Simulation summary

According to r2SCAN, CaRhIr₂B₂ in Cmmm has an electric field gradient Vzz at Ca of 5.00 ×10²¹ V/m², an electric field gradient asymmetry η at the calcium nucleus of 0.19, a Ca quadrupolar coupling constant CQ (absolute value) of 4.93 MHz and a frequency of the uppermost Ca NQR line of 1.05 MHz.
At the r2SCAN level, perovskite strontium stannate in Pnma shows a mass density of 6.37 g/cm³, an energy relative to competing phases of -38 meV/atom and a cohesive energy of 5.17 eV/atom. When SrSnO3 (Pnma) is measured, the density is 6.56 g/cm³ (orthorhombic, powder, X-ray density).
At the r2SCAN+U level, CuFe₂(AsO₄)₂(OH)₂ in P-1 (300 K) shows a v_median of heat-carrying phonons of 3.1 km/s.
At the PBEsol level, HfTiO₄ (hafnium titanate) in Cmmm shows a bulk modulus of 230 GPa. Measurements on HfTiO4 (columbite-type (alpha-PbO2), disordered cations, Pbcn) find a bulk modulus of 147 GPa (ceramic, 300 K, high-pressure x-ray diffraction).
According to PBEsol, YFe2Ge2 in I4/mmm (+0.75% biaxial strain in the (001) plane) has an electronic DOS in a window of about ±0.2 eV centered on the Fermi energy of 0.966 states/eV per atom, a DOS spin polarization near EF of -43.11 %, a largest single-site spin moment (m_max) of 0.423 Bohr magnetons, a mL (most magnetic element) of 0.012 Bohr magnetons, a strain energy per atom of 0.856 meV/atom and an average in-plane stress (σxx + σyy)/2 (tensile > 0) of 0.970 GPa.
At the r2SCAN+rVV10 level, (C₅H₉N₂)(HF₂) in P2₁/m shows a calculated energy gap of 4.4 eV.
At the r2SCAN + spin-orbit coupling level, holes in Cu₂BeGeTe₄ in I-4 (remark: The undoped crystal's own electrons and holes change the coefficient by 10 μV/K or more up to 10¹⁹ per cm³ at 300 K, up to 10²⁰ at 600 K and up to 10²⁰ at 900 K, and the second set's often at heavier doping and lower temperature too. Those values, of which some even have their sign reversed, hang on the gap, and on giving electrons and holes the same relaxation time. r2SCAN usually makes a gap too narrow. HSE06 gives these bands a gap of 0.52 eV) shows a 900 K Seebeck coefficient when doped to 1e+18 carriers per cubic centimeter of -8 μV K⁻¹, a 900 K Seebeck coefficient when doped to 1e+19 carriers per cubic centimeter of 12 μV K⁻¹, a 900 K Seebeck coefficient when doped to 1e+20 carriers per cubic centimeter of 138 μV K⁻¹ and a 900 K Seebeck coefficient when doped to 1e+21 carriers per cubic centimeter of 94 μV K⁻¹.
According to r2SCAN, a neutral O vacancy (site 4 of 4) in K2Cr2O7 in C2/c (44-atom cell) (remark: doubtful: the cell isn't fully relaxed) has a net μ_spin per cell of 2 Bohr magnetons and a largest single-site spin moment (m_max) of 1.426 Bohr magnetons.
At the HSE06 level, FeBeSi in I4mm shows a bulk modulus calculated with the HSE06 hybrid functional of 225 GPa, a HSE06 shear modulus G of 200 GPa and an elastic modulus E at the HSE06 level of 463 GPa.
According to SCAN, LiZrPdIn in F-43m has a mean atomic volume of 17 Å^3/atom.
At the r2SCAN+U+rVV10 level, CaCu₂O₂ in I4₁/amd shows a bulk modulus of 98 GPa.
According to r2SCAN, CoB in Cmcm has an electron-phonon coupling constant λ of 0.183 and an electronic MFP λe (T = 300 K) of 10.88 nm.
At the r2SCAN+U+rVV10 level, Sr₂CuO₂I₂ in I4/mmm shows an electric field gradient Vzz at Sr of 0.63 ×10²¹ V/m², an electric field gradient asymmetry η at the strontium nucleus of 0.00, a Sr quadrupolar coupling constant CQ (absolute value) of 4.65 MHz, a frequency of the uppermost Sr NQR line of 0.775 MHz, an electric field gradient Vzz at Cu of -10.5 ×10²¹ V/m² and an electric field gradient asymmetry η at the copper nucleus of 0.00.
According to r2SCAN + spin-orbit coupling, holes in LaB₂O₄Cl in P-1 has a 900 K Seebeck coefficient when doped to 1e+18 carriers per cubic centimeter of 762 μV K⁻¹, a 900 K Seebeck coefficient when doped to 1e+19 carriers per cubic centimeter of 563 μV K⁻¹, a 900 K Seebeck coefficient when doped to 1e+20 carriers per cubic centimeter of 365 μV K⁻¹ and a 900 K Seebeck coefficient when doped to 1e+21 carriers per cubic centimeter of 163 μV K⁻¹.
According to r2SCAN+U, Cu₂Ti₃W(PO₄)₆ in P1 has an average volume of copper atoms by Bader partitioning of 16.6 Å3, an average volume of titanium atoms by Bader partitioning of 6.8 Å3, an average volume of tungsten atoms by Bader partitioning of 11.1 Å3, an average volume of phosphorus atoms by Bader partitioning of 2.8 Å3 and an average volume of oxygen atoms by Bader partitioning of 15.6 Å3.
According to MACE-MPA-0 (machine-learned potential), HfTaZn in Fmmm (remark: without LO-TO splitting) has a highest phonon wavenumber at q = 0 (without LO–TO splitting) of 196 cm-1.
According to r2SCAN+rVV10, C2/m Ni3Sn4(001) on Pmc21 ScAlN2(110) [wurtzite (10-10)] has a minimum distance across the interface d_min of 1.90 Å and a potential step due to the interface dipole of 1.44 eV.
According to vdW-DF, Hf₄SnC₂Se in P-6m2 has a mean atomic volume of 17 Å^3/atom.
At the r2SCAN level, Nb₃Fe₈In in P3m1 shows a C11 of 277 GPa, a C12 of 96.3 GPa, a C13 of 84.1 GPa, a C33 of 286 GPa, a C44 of 68.3 GPa and a C14 of 3.8 GPa.
According to r2SCAN+rVV10, YCoB in P4/nmm has an E_f of -0.5 eV/atom.
At the r2SCAN level, Cu₂SiS₃ in Cmc2₁ ([100] axis strained by +2%, remaining dimensions unchanged) shows a strain energy per atom of 3.012 meV/atom and a uniaxial stress (tension positive) of 2.735 GPa.
At the r2SCAN with HSE06 band edges level, S vacancy in stannite Cu2CdSnS4 in I-42m (in the growth that favours it most) (remark: further charges may be stable) shows a formation energy in the 0 charge state with the Fermi level at the valence band maximum of 0.90 eV.
According to r2SCAN, Zr3Rh2AuAl3 in P-62m has a mean atomic volume of 18 Å^3/atom.
According to r2SCAN, AlPO4 in R3c has a modulus of rigidity (G) of 48 GPa and a Young's modulus E of 126 GPa. In the lab, AlPO4 (berlinite, P3121) shows a shear modulus of 33 GPa (single crystal, 298 K, isotropic average).
According to r2SCAN, Tm₂ReC₂ in Pnma has a CIE 1976 lightness of 71, a color coordinate a* of 2, a CIELAB b* (+ yellow, − blue) of -1 and a CIELAB chroma C* of 2.
At the rev-vdW-DF2 level, a (11-20) film of YScAu2Ga2 (about 9 Å thick, with Ag for the outermost Au) shows a calculated energy gap of 0.0 eV.
At the r2SCAN+rVV10 with HSE06 band edges level, a tellurium-on-cadmium antisite (Te_Cd) in Cd₅TeS₄ in I-4m2 (Wyck. 2a, frac. coords. 0 0 0) (remark: further charges may be stable) shows an unpaired electron number in the q = +1 state of 1, an unpaired electron number in the q = 0 state of 0.00 and an unpaired electron number in the q = -1 state of 1.
According to r2SCAN, Ti2Nb4C3As3 in C2/c has an electric field gradient Vzz at Ti of -0.21 ×10²¹ V/m², an electric field gradient asymmetry η at the titanium nucleus of 0.15, a Ti quadrupolar coupling constant CQ (absolute value) of 1.26 MHz and a frequency of the uppermost Ti NQR line of 0.269 MHz.
At the r2SCAN level, NaSmS₂ in R-3m (300 K) shows a κL of 3.6 W/(m K), a κL (isotopically pure) of 3.7 W/(m K), a lattice thermal conductivity at a grain size of 100 nm of 2.6 W/(m K), a lattice heat diffusivity of 2.2 mm²/s, a CV/V of 1.64 MJ/(m³ K) and a heat-capacity-weighted anharmonic phonon linewidth as a percentage of frequency of 2.4.
According to r2SCAN, the 121Sb Mössbauer spectrum of Au₃GeSb in C2/m has a Sb isomer shift δ (vs. InSb) of -1.71 mm/s, a Sb Mössbauer quadrupole coupling constant e²qQ of -3.89 mm/s, an electric field gradient Vzz at Sb of 8.88 ×10²¹ V/m² and an electric field gradient asymmetry η at the antimony nucleus of 0.90.
According to r2SCAN, Sc₄Sb₂AsS in P2/m has an interband ε2 at 0.5 eV of 4.7, an interband ε2 at 0.75 eV of 7.7, an interband ε2 at 1 eV of 9.4, an interband ε2 at 1.25 eV of 11, an interband ε2 at 1.5 eV of 12 and an interband ε2 at 2 eV of 11.
At the optB86b-vdW level, YCu4Ag in F-43m (on the lattice of YPd4Ag) shows an electronic DOS in a window of about ±0.2 eV centered on the Fermi energy of 0.661 states/eV per atom.